formula	space group	system	experimental value	method	remark	highest zone-center phonon frequency [cm⁻¹]
rhombohedral zinc sulfide	No. 160	under biaxial strain of +4.5% in the (0001) plane, other dimensions fixed	unstrained ZnS (F-43m): highest zone-centre phonon 276.9 cm⁻¹ (inelastic neutron scattering at room temperature)	PET-OMAD-S (machine-learned potential)	without LO-TO splitting	311
Sc2TiS4	Cmmm	-	-	PBEsol	without LO-TO splitting	375
cubic TiAg2Al	No. 225	-	-	SevenNet-0 (machine-learned potential)	without LO-TO splitting	199
monoclinic BaAg2ZrF8	No. 10	-	-	r2SCAN	has imaginary modes; without LO-TO splitting	557
tetragonal Ta4AlW5	No. 123	biaxially strained by +1% in the (001) plane	-	SevenNet-0 (machine-learned potential)	without LO-TO splitting	315
tetragonal silver cadmium iodide	No. 121	biaxially strained by -1.2% in the (100) plane	-	GFN1-xTB (tight binding)	without LO-TO splitting	157
trigonal Mo2CrRuN4	No. 156	-	-	SevenNet-0 (machine-learned potential)	without LO-TO splitting	679
monoclinic AsIO5	No. 9	-	-	HSE06	without LO-TO splitting	954
tetragonal silicon disulfide	No. 122	biaxially strained by +0.8% in the (110) plane	unstrained SiS2 (bulk chain structure of edge-sharing tetrahedra, Ibam): highest zone-centre phonon 630 cm⁻¹ (Raman)	PBEsol	without LO-TO splitting	539
tetragonal CsKNa2Te2	No. 99	biaxially strained by +1.2% in the (110) plane	-	r2SCAN	without LO-TO splitting	176
AcCuTeO6	P312	-	-	r2SCAN	without LO-TO splitting	709
monoclinic MgHg2Se2Te	No. 8	-	-	r2SCAN	without LO-TO splitting	276